DFT results

| formula | symmetry | system | expt. | functional | remark | result |
|---|---|---|---|---|---|---|
| tetragonal Ba2MgCu3Sn4 | P-4m2 | - | - | r2SCAN meta-GGA | - | unscreened plasma energy of the conduction electrons 4.52 eV; lowest of the three principal unscreened plasma energies 3.27 eV; energy of the lowest plasmon mode 11.60 eV; Q_LSP (−ε′/ε″) at 633 nm 0.04; solar absorptivity of the opaque material 43 %; light transmittance τ_v of a 10 nm layer 40 % |
| tetragonal Ba2MgZn3In4 | P-4m2 | - | - | r2SCAN meta-GGA | - | V_zz(Ba) 4.50 ×10²¹ V/m²; η of the EFG at Ba 0.33; absolute value of the nuclear quadrupole coupling constant of barium 25.7 MHz; highest pure quadrupole resonance frequency of barium 13.1 MHz; V_zz(Mg) -0.73 ×10²¹ V/m²; η of the EFG at Mg 0.00 |
| triclinic ZnInGaTeSe3 | P1 | - | - | r²SCAN+rVV10 | - | V/N 27.1 A^3/atom |
| tetragonal Zn2TeSe | I-42d | point defect H(i), Δμ at the growth limit of lowest defect ΔH_f | - | r²SCAN+rVV10 with HSE06 band edges | - | midgap formation energy 2.26 eV |
| monoclinic Ag2Al2Te3S | C2 | free carriers (electrons) | - | HSE06 with spin–orbit coupling | - | S (600 K, doping 1e+18 cm⁻³) -370 uV/K; S (600 K, doping 1e+19 cm⁻³) -184 uV/K; S (600 K, doping 1e+20 cm⁻³) -63 uV/K |
| tetragonal RbBa2BiO | P4/mmm | - | - | HSE06 hybrid DFT | - | calculated smallest valence-to-conduction band separation at the same k-point 0.52 eV; calculated band gap including spin-orbit coupling 0.00 eV |
| cubic NaKTe | F-43m | - | - | DFT (PBEsol) | - | lowest zone-center optical phonon frequency (negative if imaginary) 109.9 cm-1; average high-frequency dielectric constant 3.978; orientationally averaged refractive index in the long-wavelength limit 1.994; extraordinary minus ordinary refractive index 0.000 |
| trigonal RbHgIrF6 | P312 | - | - | r2SCAN meta-GGA | - | energy above the convex hull 52 meV per atom; atomization energy per atom 3.45 eV atom⁻¹; density ρ 5.70 g/cm³; heat of formation with spin-orbit effects included -1.940 eV atom⁻¹ |
| tetragonal Zr2FeNi9 | P4/mmm | - | - | r2SCAN meta-GGA | - | formation energy -0.29 eV atom⁻¹ |
| orthorhombic Sr2TaN3 | Cmc2_1 | free carriers (electrons) | - | r²SCAN with spin–orbit coupling | - | S (900 K, doping 1e+18 cm⁻³) -595 uV/K; S (900 K, doping 1e+19 cm⁻³) -399 uV/K; S (900 K, doping 1e+20 cm⁻³) -222 uV/K; S (900 K, doping 1e+21 cm⁻³) -122 uV/K |
| monoclinic AgCrP2Se6 | C2 | - | - | r²SCAN+rVV10 | - | width of the fully spin-polarized energy window below the VBM 0.07 eV; fully spin-polarised energy range at the bottom of the conduction band 0.69 eV |
| tetragonal ScCoPdIn | P4/nmm | double counting: fixed, bands: pbesol, kelvin: 600 | - | PBEsol+DMFT at 600 K with a fixed double counting, paramagnetic | - | paramagnetic DMFT band gap 0.0 eV; effective mass enhancement from dynamical mean-field theory 2.04; electronic specific heat coefficient γ per formula unit from dynamical mean-field theory 20.2 mJ/(mol K²); largest dynamically screened local magnetic moment along a single axis in the paramagnetic phase (DMFT) 0.64 μ_B; maximum instantaneous local moment along a single axis (DMFT) 1.52 μ_B |
| alpha-zinc diphosphide | - | - | volume = 19.82 Å³/atom (diffraction) | r²SCAN+rVV10 | - | V/N 19.4 A^3/atom |
| orthorhombic BaCa14Mg(0 0 1) slab | Amm2 | outermost layer BaCa2Mg, subsurface 4 Ca and, on the other side, outermost layer 4 Ca, subsurface 4 Ca and 4 Ca | - | r2SCAN meta-GGA | - | average surface energy 0.45 J/m²; half the trace of the mean surface stress tensor (tensile positive) 0.1 N/m |
| Sr8Bi3AsI4 | R-3m | - | - | r²SCAN+rVV10 | - | energy above the convex hull 20 meV per atom; atomization energy per atom 3.52 eV atom⁻¹; density ρ 5.07 g/cm³; heat of formation with spin-orbit effects included -1.503 eV atom⁻¹ |
| rhombohedral Rb2Pa(BO3)2 | R-3m | - | - | r2SCAN meta-GGA | - | formation energy -2.82 eV atom⁻¹ |
| tetragonal NiAuAl | I4mm | - | - | r2SCAN meta-GGA | - | absolute value of the nuclear quadrupole coupling constant of aluminum 3.58 MHz; highest pure quadrupole resonance frequency of aluminum 1.07 MHz |
| rhombohedral TaNi4Al3 | R-3m | - | - | r2SCAN meta-GGA | - | L* (CIELAB colour) 74; a* value 0.00; b* 0.00; chroma (C*_ab) 0.00 |
| orthorhombic Rb2KPuO5 | Immm | - | - | HSE06 hybrid DFT | - | calculated energy band gap 3.21 eV |
| tetragonal Sr3PbTe4 | P4/mmm | - | - | SevenNet-0 (machine-learned potential) | - | lowest zone-center optical phonon frequency (negative if imaginary) 23.13 cm-1 |
| tetragonal Mg5Ag4Al4 | I4/m | - | - | r2SCAN meta-GGA | - | Re ε_r at 633 nm wavelength -20; imaginary dielectric function ε_2(633 nm) 21 |
| K2DyBiS4 | P2/m | - | - | r²SCAN+rVV10 | 4f levels left out | energy above the convex hull 1 meV per atom; density ρ 4.60 g/cm³; heat of formation with spin-orbit effects included -1.541 eV atom⁻¹ |
| cubic Rb2PbNiF6 | Fm-3m | - | - | r²SCAN+U | - | valence-band separation E_v1 − E_v2 within the VBM spin channel 0.42 eV |
| tetragonal Y3Co2Ga | P4/mmm | (001) biaxial strain, ε = -2.25% | - | DFT (PBEsol) | - | magnetization M 0.16 μB/atom |